Calculated properties

YPtSn (space group P-62m, no. 189) / PBE / formation energy per atom: -1.09 eV atom⁻¹
12R-PbI2 (space group R-3m) / rev-vdW-DF2 / formation energy per atom: -0.63 eV atom⁻¹ [measured: PbI2 (P-3m1): formation enthalpy -175.48 kJ/mol (298 K)]
K<sub>3</sub>TlP<sub>2</sub> (space group Ibam, no. 72) / r2SCAN+rVV10 / formation energy per atom: -0.33 eV atom⁻¹
NbS<sub>2</sub>Cl<sub>2</sub> (space group C2/m, no. 12), sheet, 2-layer stack / PET-MAD-S 1.6+D3(BJ) (machine-learned potential) / cleavage energy E<sub>cl</sub>: 0.30 J/m2
rock salt RbH (space group Fm-3m, no. 225) / HSE06 / theoretical band gap: 3.92 eV [measured: band gap 4.91 eV (powder, optical transmission)]
LiGaAs (space group P63/mmc) / PET-OMAD-S (machine-learned potential) / lowest zone-centre optic mode frequency (negative when imaginary): 71.64 cm⁻¹
GaBP<sub>2</sub> (space group P3m1, no. 156) / PBEsol+D3 / lowest zone-centre optic mode frequency (negative when imaginary): 106.2 cm⁻¹
Cs<sub>3</sub>BiBr<sub>6</sub> (space group P4<sub>2</sub>/m, no. 84) / r²SCAN / formation energy per atom: -1.63 eV atom⁻¹
Pt<sub>2</sub>GaAl<sub>3</sub> (space group Immm, no. 71) / r2SCAN+rVV10, for the best-conducting or the mean polarisation (remark: above a zero of ε1 at 2.38 eV that is too damped to count) / lowest plasmon excitation energy (polarization-averaged or polarized along the best-conducting direction): 17.18 eV
ZrCu2Be3 (space group P6/mmm) / r²SCAN / ρ: 5.81 g cm⁻³ / energy above the lowest-energy combination of other phases: -9 meV atom⁻¹ / cohesive energy E<sub>c</sub>: 4.40 eV atom⁻¹ / total DOS at the Fermi energy: 0.30 per eV per atom
BeZrSi (space group P6<sub>3</sub>/mmc, no. 194) / PET-OMAD-S (machine-learned potential) / V/N: 14.2 A^3/atom
Lu<sub>2</sub>NbO<sub>5</sub>(OH) (space group P-1, no. 2), nonmagnetic calculation / r²SCAN / V/N: 11.2 A^3/atom
Cs<sub>2</sub>ZnBr<sub>4</sub> (space group Pnma, no. 62), ε_[010] = +1%, uniaxial / r²SCAN / maximum first-shell Zn–neighbour separation r<sub>max</sub>: 2.413 Å
Cs<sub>2</sub>ZnFeO<sub>4</sub> (space group I-4, no. 82), double counting: following, kelvin: 600 / PBEsol+DMFT at 600 K, paramagnetic / PM-phase electronic gap within DMFT: 0.3 eV / largest long-lived local moment along one axis in paramagnetic DMFT: 3.8 μB / largest instantaneous local magnetic moment along one axis from DMFT: 3.93 μB
Li<sub>2</sub>O<sub>2</sub> (space group Pmmn, no. 59) / r²SCAN / ρ: 2.36 g cm⁻³ / energy above the lowest-energy combination of other phases: 17 meV atom⁻¹ / cohesive energy E<sub>c</sub>: 3.72 eV atom⁻¹ [measured: Li2O2 (P63/mmc): density 2.3 g/cm³]
NaCuO (space group Cmme) / HSE06 / formation energy per atom: -0.97 eV atom⁻¹